Calculated properties

Calculations on Sb5Y3Zr [P63/mcm, no. 193] with r2SCAN+rVV10 yield an energy above the convex hull of 105 meV per atom, a cohesive energy E_c of 4.72 eV atom⁻¹, a total DOS at the Fermi energy of 0.39 per eV per atom, an unrenormalized Sommerfeld coefficient γ_0 of 8.37 mJ/(mol K²), a crystallographic density D_x of 6.90 g/cm^3 and a formation energy E_f calculated with spin–orbit coupling (SOC) of -1.058 eV atom⁻¹.

With r2SCAN+rVV10, we obtain for GeO6Pt2 [C2/m, no. 12] a C_V at 50 K of 19.8 J/(mol K), a C_V at 100 K of 49.5 J/(mol K), a C_V at 200 K of 111.6 J/(mol K), a C_V at 298 K of 154.8 J/(mol K), a C_V at 600 K of 202.5 J/(mol K) and a C_V at 1000 K of 216.0 J/(mol K).

With PBEsol+DMFT, we obtain for BaRh2P2 [I4/mmm] an electronic specific heat coefficient of 9.245 mJ/(mol K²). Measurements on BaRh2P2 (I4/mmm) find a Sommerfeld coefficient of 9.2 mJ/(mol K²) (from 0.5 to 1.0 K, by heat capacity, on single crystals).

With r2SCAN, harmonic, we obtain for Li2N4Zr3 [R-3m, no. 166] an upper-to-lower edge frequency ratio of the lowest phonon band gap (r2SCAN, 1 if no gap) of 1, a zero-point energy (ZPE) calculated with r2SCAN of 69.4 meV per atom and a r²SCAN-calculated S_vib at 298 K of 151.2 J/(mol K).

With r2SCAN meta-GGA, we obtain for Co2Ni5Pt [Immm, no. 71] an energy above the convex hull of 95 meV per atom, a cohesive energy E_c of 4.76 eV atom⁻¹, a total DOS at the Fermi energy of 1.01 per eV per atom, an unrenormalized Sommerfeld coefficient γ_0 of 19.04 mJ/(mol K²), a crystallographic density D_x of 11.1 g/cm^3 and a formation energy E_f calculated with spin–orbit coupling (SOC) of 0.036 eV atom⁻¹.

Calculations on ordered Sr0.5Ca0.5ZnSi [P-3m1, no. 164] with r2SCAN meta-GGA yield an energy above the convex hull of 0.0 meV per atom, a cohesive energy E_c of 3.22 eV atom⁻¹, a total DOS at the Fermi energy of 0.16 per eV per atom, an unrenormalized Sommerfeld coefficient γ_0 of 1.14 mJ/(mol K²) and a crystallographic density D_x of 3.89 g/cm^3.

With r2SCAN meta-GGA, we obtain for CoGe3V12 [Pmmm, no. 47] an energy above the convex hull of 14 meV per atom, a cohesive energy E_c of 4.84 eV atom⁻¹, a total DOS at the Fermi energy of 1.04 per eV per atom, an unrenormalized Sommerfeld coefficient γ_0 of 39.0 mJ/(mol K²) and a crystallographic density D_x of 7.07 g/cm^3.

Calculations on 3R-CuO2Y with r2SCAN, quasi-harmonic to first order, at constant pressure, with the electrons' part, if any yield a r2SCAN isobaric heat capacity at 300 K of 81.6 J/(mol K).

With r2SCAN+rVV10, we obtain for NiSe2Te2 [C2/m, no. 12] an energy above the convex hull of 107 meV per atom, a cohesive energy E_c of 3.17 eV atom⁻¹, a total DOS at the Fermi energy of 0.42 per eV per atom, an unrenormalized Sommerfeld coefficient γ_0 of 5.00 mJ/(mol K²), a crystallographic density D_x of 6.19 g/cm^3 and a formation energy E_f calculated with spin–orbit coupling (SOC) of -0.099 eV atom⁻¹.

With r2SCAN meta-GGA, we obtain for Mg6Si3Sr2 [P-62m, no. 189] an energy above the convex hull of 60 meV per atom, a cohesive energy E_c of 2.79 eV atom⁻¹, a total DOS at the Fermi energy of 0.31 per eV per atom, an unrenormalized Sommerfeld coefficient γ_0 of 7.9 mJ/(mol K²) and a crystallographic density D_x of 2.50 g/cm^3.

Calculations on NbW2Te2Se4 [P3m1] with r2SCAN+rVV10 yield an energy above the convex hull of 77 meV per atom, a cohesive energy E_c of 4.89 eV atom⁻¹, a total DOS at the Fermi energy of 0.19 per eV per atom, an unrenormalized Sommerfeld coefficient γ_0 of 4.05 mJ/(mol K²), a crystallographic density D_x of 8.19 g/cm^3 and a formation energy E_f calculated with spin–orbit coupling (SOC) of -0.497 eV atom⁻¹.

With r2SCAN meta-GGA, we obtain for MgRuSc2 [P4/mmm, no. 123] an energy above the convex hull of 0.0 meV per atom, a cohesive energy E_c of 4.44 eV atom⁻¹, a total DOS at the Fermi energy of 0.41 per eV per atom, an unrenormalized Sommerfeld coefficient γ_0 of 3.84 mJ/(mol K²) and a crystallographic density D_x of 4.42 g/cm^3.